Calculated properties

Y4ZnSb in F-43m; r2SCAN meta-GGA; V/N 28.0 Å3/atom
RhAgZn$_4$ in C2/m; r2SCAN meta-GGA; V/N 14.3 Å3/atom
YAg in Cmcm; DFT (PBEsol); V/N 23.7 Å3/atom [measured: YAg (Pm-3m): volume 23.52 Å³/atom (diffraction)]
Y$_3$Se$_2$S$_2$ in C2/m; r2SCAN+rVV10; V/N 25.2 Å3/atom